First-principles data

Crystal  Symmetry  Case  Theory  Remark  Result  measured
monoclinic Cl6HTl2V  P21/c, #14  -  r2SCAN+U+rVV10  -  convex hull distance ΔE_hull 29 meV atom⁻¹; mass density 4.37 g cm⁻³; formation energy with SOC -1.140 eV/atom  -
tetragonal CeF8Li2Pu  I-4, #82  -  r2SCAN+U  -  convex hull distance ΔE_hull 40 meV atom⁻¹; mass density 5.71 g cm⁻³  -
rhombohedral B2CaO6Sc  R-3, #148  -  r²SCAN  -  B–O nearest-neighbor distance 1.37 angstrom; Sc–O nearest-neighbor distance 2.11 angstrom; Ca–O nearest-neighbor distance 2.38 angstrom  -
wurtzite copper monoiodide(11-20) surface  -  terminated by CuI over CuI  r2SCAN+rVV10  -  mean in-plane tensile surface stress 0.1 N/m  -
4H-carborundum  -  (10-10) plane strained biaxially by +1%  Tersoff (force field)  -  atomic volume 10 Å^3/atom  unstrained SiC (R3m): volume = 10.35 Å³/atom (diffraction)
cubic Cs2O3Pb2  I213, #199  -  r²SCAN  -  bulk elastic modulus 20 GPa  -
tetragonal LiCmOSe  P4/nmm, #129  -  r²SCAN  -  calculated Eg (with SOC) 2.81 eV  -
Ag2Au3Ga2  C2/m  -  r²SCAN  -  spectral width of the indefinite-permittivity range 0.00 eV; average interband ε₂ between 800 and 2500 nm 47  -
trigonal C2GeMg3Ni9  P-3m1, #164  -  r²SCAN  -  R(450 nm) 43 %; R(550 nm) 55 %; R(633 nm) 60 %; R(650 nm) 60 %  -
trigonal Br6HgSbTl  P312, #149  -  r²SCAN  -  heat of formation -0.8 eV/atom  -
monoclinic AsCuPd3  P21/m, #11  -  r²SCAN  -  calculated Eg 0.0 eV  -
B1 rubidium hydride  -  strontium dopant on a rubidium site (Sr_Rb), host decomposition products as atomic reservoirs  r2SCAN+rVV10 with HSE06 band edges  -  defect formation enthalpy with the Fermi energy at midgap -0.35 eV  -
monoclinic Cu2GeS2Te2Zn  C2, #5  -  r²SCAN  -  high-frequency dielectric constant 11.8; phonon contribution to the static permittivity 2.50; optical index n 3.43; Δn 0.337; reflectivity below the band gap 0.301; αel 33.6 Å³ per formula unit  -
amorphous As30Ge26Te44  -  -  r2SCAN+rVV10  a learned potential made the glass  ρ 5.205 g cm⁻³; elastic modulus (E) 24.659 GPa; mean coordination 2.820; avg. bond length 2.599 angstrom; ΔEf 0.079 eV/atom  -
I4/mmm Ba2SnO4(001) on P63/mmc InGaO3(11-20)  -  -  r2SCAN+rVV10 with HSE06 band edges  -  valence band offset ΔEv (positive if lower in InGaO3) -0.521 eV; conduction band offset ΔEc (positive if lower in InGaO3) 0.603 eV  -
CsLi2Cd2F7  Imm2  -  r2SCAN shifted to the HSE06 gap  -  photon energy at which the direct absorption coefficient reaches 1 μm⁻¹ 6.98 eV; calculated E_onset − Eg 1.37 eV; photon energy at which the direct absorption coefficient reaches 10 μm⁻¹ 7.51 eV; optical absorption coefficient for vertical transitions at a wavelength of 589 nm 0.00 per μm; maximum theoretical PV efficiency for a 0.5-micrometer-thick absorber (direct absorption only) 0.0 %  -
orthorhombic ordered Ta0.5Nb0.5As  Imm2, #44  (001) plane strained biaxially by -2.4%  r²SCAN  -  lowest zone-centre optic mode frequency (negative when imaginary) 135.1 cm^-1  -
orthorhombic HfMnS5Sr2  Cmc21, #36  absolute temperature 300 K  r²SCAN  -  median group velocity vg of the heat carriers in the most thermally resistive direction 1.4 km/s; median lifetime of heat-carrying phonons along the direction of lowest thermal conductivity 17 ps  -
TiN/InGaAs2(110)  -  -  r2SCAN with HSE06 band edges  this method failed a lab check: a barrier's change between two contacts on one III–V crystal; this method failed a lab check: a barrier's change between two nitrides or other such compounds on Si or Ge  p-type Schottky barrier height 0.69 eV  -
Li2SeO4·H2O  P21  -  HSE06  -  calculated minimum vertical gap between the valence and conduction bands 6.41 eV; calculated Eg (with SOC) 6.40 eV  -
Ba2CaPd3O6  Fmmm  O vacancy, site 32p at 0.19 0.12 0.4  HSE06  -  E(+/0) - E_VBM 0.42 eV; donor ionization energy (+/0) 2.64 eV; acceptor ionization energy (0/−) 2.01 eV; E_CBM - E(0/−) 1.05 eV  -
monoclinic Nb2S5SeW  Cm, #8  -  r2SCAN+rVV10  -  calculated Eg (with SOC) 0.00 eV  -
monoclinic GaPSbSr2  P21/m, #11  -  r2SCAN+rVV10  -  centre of gravity of the occupied Sb 5p states with respect to the Fermi energy -2.78 eV; occupation n_3p per P atom 4.5; centre of gravity of the occupied P 3p states with respect to the Fermi energy -2.52 eV  -
HfNb4Mo5  P4/mmm  -  r²SCAN  -  spectral width of the indefinite-permittivity range 0.00 eV; average interband ε₂ between 800 and 2500 nm 39  -